Computed values

compound & symmetry & system & observed & functional & remark & result \\
\hline
orthorhombic Sc$_{3}$Hf$_{2}$TaRu$_{6}$ & #65 & - & - & hybrid DFT (HSE06) & - & DOS within ~0.4 eV of E$_{F}$ 0.264 states/eV per atom \\
P-4m2 Ga$_{2}$AsP(100) [zincblende (110)]/P3$_{1}$21 Se(10-10) stack & - & - & - & r2SCAN+rVV10 with HSE06 band edges & - & valence band discontinuity ΔE$_{v}$ (positive if higher in Ga$_{2}$AsP) 0.16 eV; conduction band discontinuity ΔE$_{c}$ (positive if higher in Ga$_{2}$AsP) 0.35 eV \\
amorphous GeAsSeS (atomic ratio Ge:As:Se:S = 29:22:27:22) & - & - & - & r2SCAN+rVV10 & a learned potential made the glass; its conductivities tend to be high & κ$_{min}$ (Cahill-Pohl, 300 K) 0.34 W/m-K; high-temperature minimum thermal conductivity (Cahill model) 0.34 W/m-K; longitudinal speed of sound 2.65 km s⁻¹; transverse sound velocity 1.47 km s⁻¹ \\
triclinic C$_{16}$H$_{18}$Cu$_{4}$I$_{4}$N$_{6}$ & #2 & - & - & r2SCAN+rVV10 & - & calculated band gap 1.00 eV \\
trigonal AgAlS$_{2}$ & #156 & - & - & DFT-LDA & - & softest optical mode frequency at q = 0 (negative if unstable) 55.22 cm-1 \\
rhombohedral Rb$_{4}$NiAs$_{2}$ & #166 & - & - & r2SCAN+rVV10 & - & volume 38.4 A^3/atom \\
triclinic Li$_{4}$SnP$_{6}$O$_{18}$ & #1 & - & - & DFT (r2SCAN) & - & electron occupation of the 2p subshell per oxygen atom 5.0; O 2p-band center vs. VBM (occupied states) -3.77 eV \\
triclinic RbSb$_{2}$Se$_{4}$ & #2 & - & - & r2SCAN with spin–orbit coupling & The undoped crystal's own electrons and holes change the coefficient by 10 μV/K or more up to 10¹⁸ per cm³ at 900 K, and the second set's often at heavier doping and lower temperature too. Those values hang on the gap, and on giving electrons and holes the same relaxation time. r2SCAN usually makes a gap too narrow. HSE06 gives these bands a gap of 1.56 eV & undoped Seebeck coefficient at 600 K in the density-of-states scattering model 56 uV/K \\
orthorhombic Ti$_{5}$VNiPd & #25 & +1.5% (100) biaxial strain & - & DFT (r2SCAN) & - & a 4.883 angstrom; unit cell dimension b 5.035 angstrom; c-axis length 4.963 angstrom; crystal density 6.197 g/cm^3; average nearest-neighbor distance 2.504 angstrom; smallest first-neighbour distance of titanium 2.412 angstrom \\
trigonal Sr$_{3}$P$_{2}$S$_{8}$ & #164 & - & - & DFT (r2SCAN) & - & valence-band hole effective mass within the ab plane 0.51 mₑ \\
tetragonal ordered Mg$_{2}$Sn$_{0.5}$Si$_{0.5}$O$_{4}$ & #82 & - & - & MACE-MPA-0 (machine-learned potential) & - & ΔH$_{f}$ -2.58 eV atom⁻¹ \\
Ta2O5 & Fm-3m & - & Ta2O5 (Amm2): band gap = 4.0 eV (powder, diffuse reflectance); Ta2O5 (phase not stated): density = 8.2 g/cm³ (given as specific gravity) & hybrid DFT (HSE06) & - & calculated minimum direct energy gap 4.76 eV; crystal density 6.54 g/cm^3; signed distance to the hull of all other phases (positive above) 22 meV/atom \\
tetragonal PtZnGe$_{4}$N$_{4}$ & #132 & - & - & DFT (PBEsol) & doubtful: two programs disagree under PBEsol & softest optical mode frequency at q = 0 (negative if unstable) -92.38 cm-1 \\
MoSi2-type Ti$_{2}$Pd & #139 & - & - & DFT (r2SCAN) & - & ħω_p,a 4.9 eV; ħω_p,c 4.0 eV \\
Au(111) on Pd-ended PdCoO2(0001) (delafossite structure) & - & - & - & r2SCAN+rVV10 & - & work of interfacial separation per unit area 3.35 J/m²; equilibrium contact angle 0 deg; interfacial separation 2.40 angstrom \\
cubic GdAg$_{2}$In & #225 & (111) face, terminated by a half layer of Ag over In & - & DFT (r2SCAN) & - & work function Φ 4.11 eV \\